First-principles data

[r²SCAN] CdCl2-type NiCl2 (space group R-3m, no. 166): μ_spin(Ni) = 1.59 μB [measured: ordered moment = 2.11 μB (for Ni)]